Formula  Space group  System  Method  Volume calculated with the RPBE functional [Å3/atom]  RPBE formation energy [eV atom⁻¹]  experiment
AcNiSb  P63/mmc  compare: mixture  RPBE  26.56  -0.807  -
LuAlO3  R-3  compare: mixture  RPBE  11.88  -3.069  -
ZrOS (zirconium oxide sulfide)  R3̄m, No. 166  compare: structure  RPBE  20.80  -2.327  ZrOS (P213): volume = 15.40 Å³/atom (diffraction)
LiCa₂Pd₂  Immm, No. 71  compare: mixture  RPBE  22.88  -0.599  -
Zr2CuSb3  P-4m2  compare: mixture  RPBE  22.84  -0.448  volume = 22.51 Å³/atom (diffraction)
rock-salt nickel monohydride  -  compare: elements  RPBE  6.61  0.047  formation enthalpy = -4.4 kJ/mol, or -0.0228 eV/atom
YB₄ (yttrium tetraboride)  P4/mbm, No. 127  compare: elements  RPBE  10.34  -0.585  volume = 10.16 Å³/atom (diffraction), formation enthalpy = -261.7 kJ/mol (UB4 type, 298 K, reaction calorimetry with Pt)
Pd3PbBiS2  R-3m  compare: mixture  RPBE  22.65  -0.339  -